Simulation summary

At the r2SCAN level, Zn2SnGeAs4 (No. 5) shows a cell volume per atom of 23.9 Å³ per atom.
At the rVV10 level, CBrN (No. 59) (+0.8% biaxial strain in the (010) plane) shows a cell volume per atom of 21.5 Å³ per atom.
According to PET-OMat-S (machine-learned potential), TlSrSCl (No. 160) has a cell volume per atom of 32.5 Å³ per atom.
According to PBEsol, Ba2EuSb2 (P-3m1) has a cell volume per atom of 39.8 Å³ per atom.
According to r²SCAN+rVV10, C20H19F (No. 2) has a cell volume per atom of 8.5 Å³ per atom. Experiment gives C20H19F (P-1) a volume of 9.25 Å³/atom (296 K, diffraction).
At the r²SCAN+U level, Cs2CrO4 (C2/m) shows a cell volume per atom of 21.6 Å³ per atom. In experiments on Cs2CrO4 (Pnma), the volume is 20.71 Å³/atom (diffraction).
According to PBEsol, Li5NI2 (No. 71) has a cell volume per atom of 19.7 Å³ per atom.
According to r2SCAN, Sr2SnO4 (No. 14) (+1.6% uniaxial strain along [010]) has a cell volume per atom of 16.6 Å³ per atom.